Pr3NiGa10 (Pmmm, No. 47); DFT-r2SCAN; wavelength (dip in reflectance) 460 nm; reflectance (dip in reflectance) 52 %
LaAu2Zn4 (P42/mnm); DFT-r2SCAN; unscreened plasma energy of free electrons 4.07 eV; least unscreened plasma energy over polarisations 3.77 eV; lowest plasmon 11.79 eV; plasmonic quality −ε1/ε2 at 633 nm 0.37; sunlight absorbed by an opaque piece 33 %; daylight through a 10 nm film 19 %
TiSi2(010) [Cmcm] grown on NbB(010); r2SCAN+rVV10; work of separation 4.37 J/m²; shortest distance across 2.57 Å
MgZnBeO3 (P1, No. 1); DFT-r2SCAN; computed least direct gap 3.67 eV
Ge5S2Se3 (R-3m, No. 166); DFT (LDA); lowest optical phonon at the zone centre (negative if imaginary) -102.3 cm⁻¹
amorphous silicon calcium aluminum oxide (Si0.36Ca0.35Al0.29O1.505); r2SCAN+rVV10 (remark: a learned potential made the glass); mean Born charge (Al) 2.64 e; mean Born charge (Ca) 2.35 e; mean Born charge (O) -1.79 e; mean Born charge (Si) 3.04 e
Cs3W2Cl9 (P6_3/mmc, No. 194), calculated at 300 K; r2SCAN+U+rVV10; frequency below which heat is carried in 100 nm grains (50%) 26 cm-1; frequency below which heat is carried in 100 nm grains (90%) 45 cm-1
C2H3CuN4S (P2_1/c, No. 14); r2SCAN+rVV10; bulk modulus 27 GPa
Zr2N (P4_2/mnm, No. 136), (110)-oriented surface; the study of adsorption in BEEF-vdW (on RPBE's structures); spread of the adsorption energy of O over BEEF-vdW's ensemble 0.28 eV
Sr3Ga2O6 (I4/mmm, No. 139); DFT-PBEsol; hole mass (harmonic mean over directions) 1.074 m_e
LuNi4P2 (P4_2/mnm, No. 136); DFT-r2SCAN; band centre from the Fermi level (filled shells, P 3p) -5.26 eV
CdIn4As4S (R3m); DFT-HSE06; computed least direct gap 0.42 eV; computed band gap with spin-orbit coupling 0.29 eV
Mg2Ge2PBiAs2 (C2, No. 5); vdW-DF-cx; energy of formation -0.15 eV per atom
BaVAs2O8 (P2_1/c, No. 14), calculated at 300 K; r2SCAN+U; lattice thermal conductivity within one 100 nm grain (a) 1.0 W/(m K); lattice thermal conductivity within one 100 nm grain (b) 0.99 W/(m K); lattice thermal conductivity within one 100 nm grain (c) 1.1 W/(m K)
TiW(100) [bcc (100)] grown on Al(100); r2SCAN+rVV10; work of separation 3.65 J/m²; shortest distance across 2.67 Å; contact potential -0.47 eV
BaAgVS4 (P2_1/m, No. 11); r2SCAN+rVV10 shifted to the HSE06 gap; computed onset above band gap 0.37 eV; onset of direct absorption at 10 per μm 2.31 eV; direct absorption at 589 nm 0.00 per μm; efficiency of an ideal solar cell 0.5 μm thick by direct absorption 14.9 %
Ba3BN3 (P4/mmm), holes; r2SCAN with spin–orbit coupling (remark: The undoped crystal's own electrons and holes change the coefficient by 10 μV/K or more up to 10¹⁸ per cm³ at 600 K and up to 10¹⁹ at 900 K, and the second set's often at heavier doping and lower temperature too. Those values hang on the gap, and on giving electrons and holes the same relaxation time. r2SCAN usually makes a gap too narrow. HSE06 gives these bands a gap of 1.31 eV); Seebeck coefficient at 600 K (doping 1e+18 per cm³) 696 μV/K; Seebeck coefficient at 600 K (doping 1e+19 per cm³) 510 μV/K; Seebeck coefficient at 600 K (doping 1e+20 per cm³) 320 μV/K; Seebeck coefficient at 600 K (doping 1e+21 per cm³) 166 μV/K
Te2Se, atomically thin sheet, 2L, θ = 180°, Te atop Se; rVV10; computed smallest direct gap 0.548 eV
TiPt3Au2 (Cmmm, No. 65); DFT-PBEsol; volume 15.5 Å³ per atom
TiPtSi (Pnma, No. 62); PET-OMat-S (machine-learned potential); volume 15.0 Å³ per atom
MnCrB8 (P2/m, No. 10); SCAN+rVV10; net moment 0.08 μB per atom
Ni4B3 (Pnma); vdW-DF2; lattice constant a 12.262 Å; lattice constant b 3.028 Å; lattice constant c 6.782 Å [measured: a = 11.954, b = 2.982, c = 6.568 Å (diffraction, on the paper's own axes)]
Y2ZrGa2 (P4/mbm, No. 127); DFT-r2SCAN; bulk modulus 78 GPa
Pd8AgAs2 (C2/m, No. 12); DFT-r2SCAN; reflectance (450 nm) 53 %; reflectance (550 nm) 55 %; reflectance (633 nm) 57 %; reflectance (650 nm) 57 %
La2Pd4P3 (I-4m2); MACE-MPA-0 (machine-learned potential); lowest optical phonon at the zone centre (negative if imaginary) 56.83 cm⁻¹
Sr3RhC3P2N (Pm); DFT-r2SCAN; energy of formation -0.46 eV per atom
NiPd2Pt3 (C2/c, No. 15); DFT-r2SCAN; electrons per atom (filled shells, Ni 3d) 8.6; band centre from the Fermi level (filled shells, Ni 3d) -2.48 eV; electrons per atom (filled shells, Pd 4d) 9.3; band centre from the Fermi level (filled shells, Pd 4d) -2.95 eV; electrons per atom (filled shells, Pt 5d) 9.0; band centre from the Fermi level (filled shells, Pt 5d) -3.32 eV
WFeCoSi (F-43m, No. 216); DFT-r2SCAN; net moment 0.70 μB per atom
Y4Cu3Ga (Pmm2, No. 25); DFT-r2SCAN; net moment 0.01 μB per atom
Hf4Nb4InSn (Cmmm); r2SCAN+rVV10; density of states within about 0.2 eV of the Fermi level 0.790 states/eV per atom
Dy4RhCd (F-43m); DFT-r2SCAN; shear modulus 29.3 GPa; Young's modulus 76.1 GPa; Poisson ratio 0.30; density 9.32 g/cm³; hydrostatic bulk modulus 63.5 GPa; universal anisotropy index 0.00
CoPdAu2In (P3m1); PET-OMat-S (machine-learned potential) (remark: not the ground state); energy of formation 0.02 eV per atom